Computed values

When CdRh2In (Fm-3m, #225) is calculated with PBEsol+DMFT, the γ_el is 4.304 mJ/(mol K²).
When La2NiBi (Pnma) is calculated with r2SCAN+rVV10, the energy above the convex hull is 0.0 meV/atom, the E_coh is 4.77 eV per atom, the density of states at the Fermi level is 0.21 per eV per atom, the γ_band is 1.96 mJ/(mol K²), the volumetric mass density is 7.89 g cm⁻³ and the formation energy with SOC is -0.776 eV per atom.
We ran r2SCAN+U on NaNiAsO4 (R-3, #148) and found that its phonon contribution to the entropy (T = 50 K) is 14.7 J/(mol K), its phonon contribution to the entropy (T = 100 K) is 44.8 J/(mol K), its phonon contribution to the entropy (T = 200 K) is 104.3 J/(mol K), its phonon contribution to the entropy (T = 298 K) is 151.9 J/(mol K), its phonon contribution to the entropy (T = 600 K) is 256.2 J/(mol K) and its phonon contribution to the entropy (T = 1000 K) is 340.2 J/(mol K).
When Pd2AuSn2 (P-3m1, #164) is calculated with DFT (r2SCAN), the energy above the convex hull is 35 meV/atom, the E_coh is 4.00 eV per atom, the density of states at the Fermi level is 0.26 per eV per atom, the γ_band is 3.10 mJ/(mol K²), the volumetric mass density is 10.87 g cm⁻³ and the formation energy with SOC is -0.359 eV per atom.
We ran r2SCAN, harmonic, at constant volume on PrPaO4 (I4_1/amd, #141) and found that its C_V(298 K) from r2SCAN harmonic phonons is 121.2 J/(mol K).
We ran DFT (r2SCAN) on Hf2CuGe (P2_1/m, #11) and found that its energy above the convex hull is 50 meV/atom, its E_coh is 5.63 eV per atom, its density of states at the Fermi level is 0.73 per eV per atom, its γ_band is 6.84 mJ/(mol K²), its volumetric mass density is 11.61 g cm⁻³ and its formation energy with SOC is -0.511 eV per atom.
When Sc4Pd3Ag (P4/mmm) is calculated with DFT (r2SCAN), the energy above the convex hull is 0.0 meV/atom, the E_coh is 4.66 eV per atom, the density of states at the Fermi level is 0.60 per eV per atom, the γ_band is 11.36 mJ/(mol K²) and the volumetric mass density is 6.86 g cm⁻³.
When VAuGa (P21/m) is calculated with DFT (r2SCAN), the energy above the convex hull is 0.0 meV/atom, the E_coh is 3.89 eV per atom, the density of states at the Fermi level is 0.27 per eV per atom, the γ_band is 1.89 mJ/(mol K²), the volumetric mass density is 11.21 g cm⁻³ and the formation energy with SOC is -0.265 eV per atom.
In experiments on InP (F-43m), the linear thermal expansion coefficient is 4.75 10⁻⁶/K (288 to 923 K), the Grüneisen parameter is 0.6 (high-temperature value, thermal expansion) and the standard entropy is 59.8 J/(mol K) (298.15 K, evaluated compilation). In experiments on InP (cubic, F-43m), the heat capacity is 45.44 J/(mol K). We ran DFT (r2SCAN) on rock-salt InP and found that its mean linear thermal expansivity at room temperature is 19.92 ×10⁻⁶ K⁻¹, its Grüneisen constant γ at room temperature is 2.606, its constant-pressure heat capacity at room temperature is 50.58 J/(mol K) and its S(298.15 K) is 75.10 J/(mol K).
When FeTi (Pm-3m) is measured, the heat capacity is 46.75 J/(mol K) (298 K). When FeTi (cubic, Pm-3m) is measured, the standard entropy is 52.7 J/(mol K) (298 K). When FeTi (R-3m, #166) is calculated with DFT (r2SCAN), the mean linear thermal expansivity at room temperature is 6.513 ×10⁻⁶ K⁻¹, the Grüneisen constant γ at room temperature is 1.379, the constant-pressure heat capacity at room temperature is 44.86 J/(mol K) and the S(298.15 K) is 46.18 J/(mol K).
We ran DFT (r2SCAN) on TiNbCu2Ge4 (P4mm, #99) and found that its energy above the convex hull is 0.0 meV/atom, its E_coh is 4.62 eV per atom, its density of states at the Fermi level is 0.20 per eV per atom, its γ_band is 3.68 mJ/(mol K²) and its volumetric mass density is 7.73 g cm⁻³.
We ran PBEsol+DMFT on Cu3Ni (P6_3/mmc, #194) and found that its γ_el is 6.240 mJ/(mol K²).
When Cr5Ge3 (I4/mcm) is calculated with DFT (r2SCAN), the phonon contribution to the entropy (T = 50 K) is 23.2 J/(mol K), the phonon contribution to the entropy (T = 100 K) is 85.6 J/(mol K), the phonon contribution to the entropy (T = 200 K) is 192.0 J/(mol K), the phonon contribution to the entropy (T = 298 K) is 265.6 J/(mol K), the phonon contribution to the entropy (T = 600 K) is 400.0 J/(mol K) and the phonon contribution to the entropy (T = 1000 K) is 501.6 J/(mol K).
When SmRh4B4 (P4_2/nmc, #137) is calculated with DFT (r2SCAN), the phonon contribution to the entropy (T = 50 K) is 17.1 J/(mol K), the phonon contribution to the entropy (T = 100 K) is 63.9 J/(mol K), the phonon contribution to the entropy (T = 200 K) is 151.2 J/(mol K), the phonon contribution to the entropy (T = 298 K) is 220.5 J/(mol K), the phonon contribution to the entropy (T = 600 K) is 361.8 J/(mol K) and the phonon contribution to the entropy (T = 1000 K) is 472.5 J/(mol K).
When ScRhGa5 (P4/mmm) is calculated with DFT (r2SCAN), the energy above the convex hull is 0.0 meV/atom, the E_coh is 3.96 eV per atom, the density of states at the Fermi level is 0.26 per eV per atom, the γ_band is 4.34 mJ/(mol K²) and the volumetric mass density is 7.01 g cm⁻³.
We ran r2SCAN+rVV10 on Al(OH)2Cl·2H2O (C2/c) and found that its phonon contribution to the entropy (T = 50 K) is 13 J/(mol K), its phonon contribution to the entropy (T = 100 K) is 42 J/(mol K), its phonon contribution to the entropy (T = 200 K) is 102 J/(mol K), its phonon contribution to the entropy (T = 298 K) is 158 J/(mol K), its phonon contribution to the entropy (T = 600 K) is 290 J/(mol K) and its phonon contribution to the entropy (T = 1000 K) is 407 J/(mol K).
We ran DFT (r2SCAN) on Fe2Si (P-3m1, #164) and found that its C_V,m at 50 K is 4.2 J/(mol K), its C_V,m at 100 K is 24.9 J/(mol K), its C_V,m at 200 K is 53.7 J/(mol K), its C_V,m at 298 K is 63.9 J/(mol K), its C_V,m at 600 K is 72.0 J/(mol K) and its C_V,m at 1000 K is 73.8 J/(mol K).
We ran DFT (r2SCAN) on Y5Si4 (Pnma, #62) and found that its phonon contribution to the entropy (T = 50 K) is 23.4 J/(mol K), its phonon contribution to the entropy (T = 100 K) is 88.2 J/(mol K), its phonon contribution to the entropy (T = 200 K) is 202.5 J/(mol K), its phonon contribution to the entropy (T = 298 K) is 283.5 J/(mol K), its phonon contribution to the entropy (T = 600 K) is 433.8 J/(mol K) and its phonon contribution to the entropy (T = 1000 K) is 547.2 J/(mol K).
When IrCo4Pt2 (R3m) is calculated with PBEsol+DMFT, the γ_el is 104.02 mJ/(mol K²).
We ran a learned potential, harmonic, on a structure that the potential relaxed and DFT didn't on ZnGa4 (I4/mmm, #139) and found that its MLIP ratio of the top to the bottom of the first phonon gap (1 if gapless) is 1, its vibrational zero-point energy calculated with a machine learning force field is 19.1 meV/atom and its vibrational entropy at 298 K from a machine-learning potential is 231.5 J/(mol K).
When CaRuO3 (Pnma, #62) is calculated with DFT (r2SCAN), the C_V,m at 50 K is 10.0 J/(mol K), the C_V,m at 100 K is 38.0 J/(mol K), the C_V,m at 200 K is 80.0 J/(mol K), the C_V,m at 298 K is 99.5 J/(mol K), the C_V,m at 600 K is 117.5 J/(mol K) and the C_V,m at 1000 K is 122.0 J/(mol K).
When Mg4HfTa3N8 (R-3m) is calculated with DFT (r2SCAN), the energy above the convex hull is 84 meV/atom, the E_coh is 6.07 eV per atom, the density of states at the Fermi level is 0.21 per eV per atom, the γ_band is 8.2 mJ/(mol K²), the volumetric mass density is 9.15 g cm⁻³ and the formation energy with SOC is -1.355 eV per atom.
When a sheet of VTeSe4 (C2/m) (3 layers) is calculated with PBEsol+DMFT, the γ_el is 41.514 mJ/(mol K²).
When La2Ga3Al2 (Cmcm, #63) is calculated with DFT (r2SCAN), the energy above the convex hull is 91 meV/atom, the E_coh is 3.96 eV per atom, the density of states at the Fermi level is 0.40 per eV per atom, the γ_band is 6.58 mJ/(mol K²) and the volumetric mass density is 5.68 g cm⁻³.
We ran r2SCAN+U, harmonic on CoO(OH) (Pnma, #62) and found that its r2SCAN+U top-to-bottom frequency ratio of the first phonon gap (1 if gapless) is 1.51, its vibrational zero-point energy at the r2SCAN+U level is 130.1 meV/atom and its phonon entropy at 298 K calculated with r²SCAN+U is 36.0 J/(mol K).
We ran DFT (r2SCAN) on SrB2C2 (I4/mcm, #140) and found that its C_V,m at 50 K is 9.0 J/(mol K), its C_V,m at 100 K is 26.0 J/(mol K), its C_V,m at 200 K is 50.0 J/(mol K), its C_V,m at 298 K is 69.5 J/(mol K), its C_V,m at 600 K is 102.0 J/(mol K) and its C_V,m at 1000 K is 115.5 J/(mol K).
We ran PBEsol+DMFT on TaCo5Cu2 (I4/mmm, #139) and found that its γ_el is 89.44 mJ/(mol K²).
We ran DFT (r2SCAN) on La2Pd6Zn (P-3m1, #164) and found that its energy above the convex hull is 19 meV/atom, its E_coh is 4.57 eV per atom, its density of states at the Fermi level is 0.26 per eV per atom, its γ_band is 5.40 mJ/(mol K²) and its volumetric mass density is 9.57 g cm⁻³.
When NiGa2S4 (C2, #5) is calculated with DFT (r2SCAN), the phonon contribution to the entropy (T = 50 K) is 18.9 J/(mol K), the phonon contribution to the entropy (T = 100 K) is 60.2 J/(mol K), the phonon contribution to the entropy (T = 200 K) is 137.9 J/(mol K), the phonon contribution to the entropy (T = 298 K) is 196.0 J/(mol K), the phonon contribution to the entropy (T = 600 K) is 310.8 J/(mol K) and the phonon contribution to the entropy (T = 1000 K) is 398.3 J/(mol K).
We ran DFT (r2SCAN) on SrCu2Ga5 (Immm) and found that its energy above the convex hull is 43 meV/atom, its E_coh is 3.27 eV per atom, its density of states at the Fermi level is 0.27 per eV per atom, its γ_band is 5.20 mJ/(mol K²) and its volumetric mass density is 6.58 g cm⁻³.
When Hf3Ni2RhAl3 (P-62m, #189) is calculated with DFT (r2SCAN), the energy above the convex hull is 27 meV/atom, the E_coh is 5.68 eV per atom, the density of states at the Fermi level is 0.49 per eV per atom, the γ_band is 10.26 mJ/(mol K²), the volumetric mass density is 9.66 g cm⁻³ and the formation energy with SOC is -0.730 eV per atom.
When Ni2TiSi (P63/mmc) is calculated with DFT (r2SCAN), the energy above the convex hull is 43 meV/atom, the E_coh is 5.37 eV per atom, the density of states at the Fermi level is 0.74 per eV per atom, the γ_band is 7.00 mJ/(mol K²) and the volumetric mass density is 6.50 g cm⁻³.